Reported measurements

composition, source, unit cell volume [Å³]
"PuP (Fm-3m, 8 atoms per cell)", lab-measured, 180
"LiTaO3 (rhombohedral, R3c, hexagonal axes, 30 atoms per cell)", lab-measured, 317
"ZrB2 (AlB2-type hexagonal (C32), P6/mmm, 3 atoms per cell, ceramic, X-ray diffraction)", lab-measured, 31
"Ba2BiRuO6 (Cmcm, 80 atoms per cell, 293 K, diffraction)", lab-measured, 1270
"La23Ni7Mg4 (P63mc, Z = 2, X-ray diffraction)", lab-measured, 2030
"Ni2MnSb (L2_1, Fm-3m, 16 atoms per cell)", lab-measured, 216
"PdAl (CsCl type (B2), high-temperature form, Pm-3m, Z = 1, X-ray diffraction)", lab-measured, 28
"C10H10Cl4N2Pd (C2/m, 54 atoms per cell, 298 K, diffraction)", lab-measured, 633
"C7H5 (P21, 48 atoms per cell, diffraction)", lab-measured, 484
"ErGa2 (P6/mmm, Z = 1, diffraction)", lab-measured, 61
"LaTl (B2, Pm-3m, Z = 1)", lab-measured, 61
"PrRu2Ge2 (CeAl2Ga2 type, I4/mmm, 10 atoms per cell)", lab-measured, 182
"HoBi (NaCl type, Fm-3m, Z = 4)", lab-measured, 242
"KYS2 (R-3m, hexagonal axes, 12 atoms per cell, 293 K, diffraction)", lab-measured, 306
"Tl2PtCl6 (K2PtCl6 type, Fm-3m, Z = 4)", lab-measured, 930
"NiTiO3 (ilmenite, R-3, hexagonal axes, Z = 6)", lab-measured, 302